hcp Cd (space group P63/mmc) | RPBE | G_iso 8.56 GPa | Young's modulus (isotropic average) 23.5 GPa | isotropic Poisson ratio ν 0.374 | C11 54.8 GPa | C12 35.8 GPa | C13 23.4 GPa; vs experiment: shear modulus 24.8 GPa (hcp), Young's modulus 49.98 GPa (polycrystal), Poisson's ratio 0.3 (hexagonal, polycrystal), C11 114.5 GPa (single crystal, 300 K), C12 39.8 GPa (hcp, single crystal), C13 39.9 GPa (hcp, single crystal, 300 K, adiabatic)
Mn₇SiO₁₂ (space group I4₁/acd, tetragonal) | GGA-PBE | G_iso 67.0 GPa | Young's modulus (isotropic average) 177 GPa | isotropic Poisson ratio ν 0.321 | C11 238 GPa | C12 120 GPa | C13 124 GPa
hcp dysprosium (space group P6₃/mmc, hexagonal) | revPBE | G_iso 26.1 GPa | Young's modulus (isotropic average) 64.0 GPa | isotropic Poisson ratio ν 0.227 | C11 72.6 GPa | C12 20.9 GPa | C13 21.2 GPa; vs experiment: shear modulus 25.4 GPa (low reliability), Young's modulus 63.2 GPa (hcp), Poisson's ratio 0.243 (derived from other measured elastic data), C11 74.3 GPa (single crystal, 300 K), C12 25.3 GPa (single crystal, 300 K), C13 21.8 GPa (hexagonal, single crystal, 298 K)
perovskite potassium magnesium trifluoride (space group Pm-3m, cubic) | BLYP | G_iso 41.2 GPa | Young's modulus (isotropic average) 102 GPa | isotropic Poisson ratio ν 0.238 | C11 116 GPa | C12 39.4 GPa | C13 39.4 GPa; vs experiment: shear modulus 47 GPa (cubic perovskite), Poisson's ratio 0.234 (cubic perovskite, 298 K, Hill average of single-crystal elastic constants, ultrasonic pulse), C11 138 GPa, C12 43.6 GPa
R-phase BFO | vdW-DF3-opt2 | G_iso 38.0 GPa | Young's modulus (isotropic average) 102 GPa | isotropic Poisson ratio ν 0.350 | C11 219 GPa | C12 130 GPa | C13 58.8 GPa; vs experiment: C11 215 GPa (by acoustic pump-probe spectroscopy, on a single crystal)
AlSb (space group F-43m) | HSEsol | G_iso 33.1 GPa | Young's modulus (isotropic average) 83.5 GPa | isotropic Poisson ratio ν 0.263 | C11 89.6 GPa | C12 43.4 GPa | C13 43.4 GPa; vs experiment: shear modulus 31.9 GPa, Young's modulus 83 GPa (polycrystal, 298 K), Poisson's ratio 0.268 (isotropic average of measured elastic constants), C11 87.7 GPa (single crystal, 300 K), C12 43.4 GPa
spinel-type potassium tetracyanocadmate | HSE | G_iso 3.59 GPa | Young's modulus (isotropic average) 10.0 GPa | isotropic Poisson ratio ν 0.393 | C11 21.4 GPa | C12 12.6 GPa | C13 12.6 GPa
cubic perovskite barium titanium oxide | GGA-PBE | G_iso 106 GPa | Young's modulus (isotropic average) 262 GPa | isotropic Poisson ratio ν 0.232 | C11 282 GPa | C12 103 GPa | C13 103 GPa; vs experiment: Young's modulus 120 GPa (cubic, ceramic, above Tc), C11 214 GPa (cubic), C12 140 GPa (cubic); BaTiO3 (P4mm): Poisson's ratio 0.325 (298 K); BaTiO3 (tetragonal, P4mm): shear modulus 67 GPa (293 K, polycrystal average from single-crystal data)